In experiments on AlAs (F-43m), the thermal conductivity is 91 W/(m K) (300 K, handbook value).
Task: estimate the Boltzmann equation in the hybrid HSE06 result for zinc-blende AlAs (F-43m).
Answer: off-diagonal fraction κOD/κL at 300 K from phonon Boltzmann transport at the HSE06 level 0.32 %, κL,max/κL,min at 300 K (HSE06, BTE) 1.00, smallest eigenvalue of κ_lat (HSE06, phonon BTE, T = 300 K) 98.08 W/mK, average phonon linewidth as a percentage of frequency at 300 K from a BTE calculation at the HSE06 level 0.25 % and orientation-averaged phonon thermal conductivity at 300 K calculated with the HSE06 hybrid functional 98.08 W/mK

As measured, GeO2 (P42/mnm) has a thermal conductivity of 52.9 W/(m K) (film, 1100 nm, along c, 300 K, time-domain thermoreflectance).
Task: estimate the Boltzmann equation in the hybrid HSE06 result for rutile germanium dioxide.
Answer: off-diagonal fraction κOD/κL at 300 K from phonon Boltzmann transport at the HSE06 level 0.55 %, lattice thermal conductivity anisotropy κ_max/κ_min at 300 K (HSE06) 1.64, smallest eigenvalue of the HSE06 κl tensor at 300 K 38.25 W/mK, mean relative phonon linewidth at 300 K (HSE06) 0.9 % and HSE06-BTE ⟨κl⟩ at 300 K 46.40 W/mK

Q: What does Boltzmann equation in the hybrid HSE06 give for Cu2Al2Se3S (C2, #5)?
A: The off-diagonal fraction κOD/κL at 300 K from phonon Boltzmann transport at the HSE06 level is 1.87 %, the κL,max/κL,min at 300 K (HSE06, BTE) is 1.08, the smallest eigenvalue of κ_lat (HSE06, phonon BTE, T = 300 K) is 5.29 W/mK, the average phonon linewidth as a percentage of frequency at 300 K from a BTE calculation at the HSE06 level is 2.55 % and the orientation-averaged phonon thermal conductivity at 300 K calculated with the HSE06 hybrid functional is 5.49 W/mK.

Q: What does Boltzmann equation in the hybrid HSE06 give for ε-zinc hydroxide?
A: The off-diagonal fraction κOD/κL at 300 K from phonon Boltzmann transport at the HSE06 level is 2.95 %, the κL,max/κL,min at 300 K (HSE06, BTE) is 1.18, the smallest eigenvalue of κ_lat (HSE06, phonon BTE, T = 300 K) is 6.14 W/mK, the average phonon linewidth as a percentage of frequency at 300 K from a BTE calculation at the HSE06 level is 2.53 % and the orientation-averaged phonon thermal conductivity at 300 K calculated with the HSE06 hybrid functional is 6.51 W/mK.